At the r2SCAN meta-GGA level, Ca3GeO4Cl2 (Pnma) shows a constant-volume heat capacity at 50 K of 45 J/(mol K), a constant-volume heat capacity at 100 K of 109 J/(mol K), a constant-volume heat capacity at 200 K of 176 J/(mol K), a constant-volume heat capacity at 298 K of 206 J/(mol K), a constant-volume heat capacity at 600 K of 236 J/(mol K) and a constant-volume heat capacity at 1000 K of 244 J/(mol K).
At the r2SCAN meta-GGA level, rhombohedral Sr2BiTiO6 (R-3) shows a formation energy relative to the convex hull of 91 meV atom⁻¹, a crystal binding energy relative to isolated atoms of 5.39 eV per atom, a density of states at the Fermi energy of 0.23 per eV per atom, an unenhanced Sommerfeld coefficient γ of 5.4 mJ/(mol K²), a D_calc of 6.40 g/cc and a ΔEf with SOC of -2.584 eV per atom.
At the DFT (PBEsol) level, cubic Mg2AuAg (Fm-3m) shows a lowest q = 0 optical phonon frequency ν_opt (minus sign if imaginary) of 78.85 cm^-1, an average linear CTE at 300 K of 19.44 ppm/°C, a thermodynamic Grüneisen parameter γth at 300 K of 2.166, a CP(T = 300 K) of 98.68 J/(mol K) and a S(298.15 K) of 155.48 J/(mol K).
At the PBEsol+DMFT level, tetragonal Ti2Ag (I4/mmm) shows a linear specific heat coefficient γ of 5.220 mJ/(mol K²).
At the PBEsol+DMFT level, Ti2MoRh (Fm-3m) shows a linear specific heat coefficient γ of 11.008 mJ/(mol K²).
According to PBEsol+DMFT, tetragonal Mn4Ni5 (I4/mmm) (remark: not the ground state) has a linear specific heat coefficient γ of 43.929 mJ/(mol K²).
According to r2SCAN meta-GGA, tetragonal WMnNi6 (P4/mmm) has a formation energy relative to the convex hull of 26 meV atom⁻¹, a crystal binding energy relative to isolated atoms of 5.00 eV per atom, a density of states at the Fermi energy of 0.28 per eV per atom, an unenhanced Sommerfeld coefficient γ of 5.28 mJ/(mol K²), a D_calc of 10.72 g/cc and a ΔEf with SOC of -0.106 eV per atom.
According to r2SCAN+rVV10, hexagonal LaPdTe (P-6m2) has a formation energy relative to the convex hull of 119 meV atom⁻¹, a crystal binding energy relative to isolated atoms of 5.02 eV per atom, a density of states at the Fermi energy of 0.85 per eV per atom, an unenhanced Sommerfeld coefficient γ of 6.00 mJ/(mol K²), a D_calc of 8.20 g/cc and a ΔEf with SOC of -1.283 eV per atom.
At the r2SCAN+U level, 2H-AgCoO2 (P63/mmc) shows a vibrational entropy at 50 K of 4.8 J/(mol K), a vibrational entropy at 100 K of 18.0 J/(mol K), a vibrational entropy at 200 K of 46.0 J/(mol K), a vibrational entropy at 298 K of 71.6 J/(mol K), a vibrational entropy at 600 K of 130.0 J/(mol K) and a vibrational entropy at 1000 K of 178.0 J/(mol K).
According to r2SCAN meta-GGA, orthorhombic Y3RuPt2In2Sn (Amm2) has a formation energy relative to the convex hull of 10 meV atom⁻¹, a crystal binding energy relative to isolated atoms of 5.18 eV per atom, a density of states at the Fermi energy of 0.62 per eV per atom, an unenhanced Sommerfeld coefficient γ of 13.14 mJ/(mol K²), a D_calc of 9.53 g/cc and a ΔEf with SOC of -0.941 eV per atom.
According to r2SCAN meta-GGA, rhombohedral CaMg2Pd4Sn (R-3m) has a formation energy relative to the convex hull of 94 meV atom⁻¹, a crystal binding energy relative to isolated atoms of 3.80 eV per atom, a density of states at the Fermi energy of 0.32 per eV per atom, an unenhanced Sommerfeld coefficient γ of 6.16 mJ/(mol K²), a D_calc of 7.45 g/cc and a ΔEf with SOC of -0.647 eV per atom.
According to r2SCAN meta-GGA, monoclinic YRuSi2 (P21/m) has a formation energy relative to the convex hull of 0.0 meV atom⁻¹, a crystal binding energy relative to isolated atoms of 5.84 eV per atom, a density of states at the Fermi energy of 0.37 per eV per atom, an unenhanced Sommerfeld coefficient γ of 3.52 mJ/(mol K²) and a D_calc of 5.79 g/cc.
According to r2SCAN, harmonic, at constant volume, pyrochlore LHO (La2Hf2O7) (Fd-3m) (element: La) has a harmonic heat capacity CV at 298 K (r2SCAN) of 222 J/(mol K). When it is measured, the heat capacity is 229.4 J/(mol K) (298.15 K, adiabatic calorimetry).
At the r2SCAN meta-GGA level, Ni3Ga4 with Ag substituted for 12 of the 24 Ni atoms and Zn for 16 of the 32 Ga atoms (remark: it fails the test of stability) shows a volume change relative to the constituent elements of -4.41 %, an enthalpy of formation of -0.155 eV/atom and an energy relative to competing phases of 0.083 eV/atom.
According to PBEsol+DMFT, monoclinic ZrVMo2N4 (P2/m) (P2/m ordering, 44% unlike pairs) has a linear specific heat coefficient γ of 11.608 mJ/(mol K²).
According to PBEsol+DMFT, vanadium aluminium carbide MAX phase (V2AlC) has a linear specific heat coefficient γ of 7.100 mJ/(mol K²). In experiments on it, the Sommerfeld coefficient is 9.08 mJ/(mol K²) (MAX phase, low-temperature heat capacity).